Computed values

HgMnIO6 in C2 was studied in r2SCAN, where its magnetic moment per atom equals 0.00 μ_B/atom.
LiCu15B16OSe31 in P1 was studied in r2SCANh, where its magnetic moment per atom equals 0.00 μ_B/atom.
Within HSE06, Ba3CaTiWO9 in P63mc is found to have a magnetic moment per atom of 0.00 μ_B/atom.
SrCaV2O6 in Pmc21 was studied in r2SCAN+U, where its magnetic moment per atom equals 0.00 μ_B/atom.
Within SCAN, FeCoNiPt in Pmm2 (1 + 1 superlattice) is found to have a magnetic moment per atom of 1.54 μ_B/atom. Experiment gives Fe0.25Co0.25Ni0.25Pt0.25 (alloy, Fm-3m) a saturation moment per atom of 1.456 μB (50 K, isothermal magnetization curve).
Within r2SCAN, Y2Ir12Si7 in P-3 is found to have a magnetic moment per atom of 0.00 μ_B/atom.
Cu2ZnAs2S3 in Amm2 was studied in r2SCAN, where its magnetic moment per atom equals 0.00 μ_B/atom.
Within r2SCAN+U, Mn5Si3O12 in I41/a is found to have a magnetic moment per atom of 1.15 μ_B/atom.
L12 Fe3Al in Pm-3m was studied in r2SCAN, where its magnetic moment per atom equals 1.79 μ_B/atom. As measured, Fe3Al (Fm-3m) has a saturation moment per atom of 1.3 μB.
Within r2SCAN+U, Ba3CeNi2O8 in P-3m1 is found to have a magnetic moment per atom of 0.00 μ_B/atom.
Zr4MnGa3 in Pmm2 was studied in r2SCAN, where its magnetic moment per atom equals 0.00 μ_B/atom.
A (110) film of TiPd2Sn (about 9 Å thick, with Fe for the outermost Pd) was studied in r2SCAN (remark: doubtful), where its magnetic moment per atom equals 0.41 μ_B/atom.
Within r2SCAN+rVV10, Ba8NiAg2 in C2/m is found to have a magnetic moment per atom of 0.02 μ_B/atom.
Within r2SCAN, NbPt in P4/mmm is found to have a magnetic moment per atom of 0.00 μ_B/atom.
CrAsSiO in Pmma was studied in r2SCAN, where its magnetic moment per atom equals 0.79 μ_B/atom.
ScCr2AlO6 in R3 (+1.6% axial strain in the [0001] direction) was studied in PBEsol+U, where its magnetic moment per atom equals 0.60 μ_B/atom.
Within r2SCAN+U, Cu4MnTe4 in C2/m is found to have a magnetic moment per atom of 0.47 μ_B/atom.
Co2Si in Fm-3m (-2% biaxial strain in the (001) plane) was studied in r2SCAN, where its magnetic moment per atom equals 0.31 μ_B/atom.
Gd4Mo4O11 in Pbam was studied in r2SCAN (remark: the magnetic order is undecided), where its magnetic moment per atom equals 0.00 μ_B/atom.
Within r2SCAN+rVV10, chalcopyrite BeCN2 in I-42d is found to have a magnetic moment per atom of 0.00 μ_B/atom.
Within r2SCAN, AgCoNi2 in Imm2 is found to have a magnetic moment per atom of 0.81 μ_B/atom.
Li13AlSi2Te4 in P-4m2 was studied in r2SCAN+rVV10, where its magnetic moment per atom equals 0.00 μ_B/atom.
Within r2SCAN, Mn2CoNi4Cu in I4/mmm is found to have a magnetic moment per atom of 1.44 μ_B/atom.
AgZn2GaSe4 in I-42m was studied in HSE06, where its magnetic moment per atom equals 0.00 μ_B/atom.